2H-NbSe2 (P63/mmc); r2SCAN+DMFT on the frontier bands at 600 K, paramagnetic; mass renormalization m*/m_DFT from DMFT on the frontier bands 1.1; linear specific heat coefficient γ per mole of formula units from dynamical mean-field theory applied to the frontier bands 7.3 mJ/(mol K²); Eg from paramagnetic frontier-band DMFT 0.0 eV; long-time local moment mz (frontier-band DMFT, PM phase) 0.3 μ_B; vs observed: Sommerfeld coefficient 18.51 mJ/(mol K²) (2H), band gap 0 eV (a metal, no gap)